DFT results

Th2Zn17-type Gd2Fe17 | GGA-PBE | energy of formation: 0.00 eV/atom; vs experiment: formation enthalpy -43.7 kJ/mol, or -0.02384 eV/atom (298 K, solution calorimetry in molten Al)
A15 V3Si | DFT-LDA (remark: doubtful: it includes the strain energy of another functional's geometry) | energy of formation: -0.52 eV/atom; vs experiment: formation enthalpy -185.6 kJ/mol (powder, calorimetry)
Mn5Co2PtAs2 [#131] | r2SCAN meta-GGA | energy of formation: -0.39 eV/atom
V2(PO4)3 [#5] | r2SCAN+U | energy of formation: -2.41 eV/atom
Cu2SiTe3 [#9] | r2SCAN+rVV10 | energy of formation: -0.09 eV/atom
TiNbGe2Si2 [C2] | GGA-PBE | energy of formation: -0.44 eV/atom
LiAlSi [#129] | GGA-PBE | energy of formation: -0.15 eV/atom
Ca2FeIrO6 double perovskite | r2SCAN meta-GGA | energy of formation: -2.08 eV/atom
Hg(HF)(AsF6)2 [P21/c] | r2SCAN meta-GGA | energy of formation: -2.10 eV/atom
Sr2Mn3PN3 [#44] | r2SCAN meta-GGA | energy of formation: -0.69 eV/atom
CsOs2P2 [I4/mmm] | r2SCAN+rVV10 | energy of formation: -0.45 eV/atom
HfGa2 [#191] | GGA-PBEsol | energy of formation: -0.36 eV/atom
Sr2ZnP2 [#139] | PET-MAD-S 1.6 (machine-learned potential) | energy of formation: -1.06 eV/atom
Hf2CN [#160] | AM05 (remark: doubtful: it includes the strain energy of another functional's geometry) | energy of formation: -0.94 eV/atom
L12 Ni3Si | GGA-PBE | energy of formation: -0.46 eV/atom; vs experiment: formation enthalpy -35.5 kcal/mol (298 K)
LiBa3Pd [P63/mmc] | r2SCAN+rVV10 | energy of formation: -0.21 eV/atom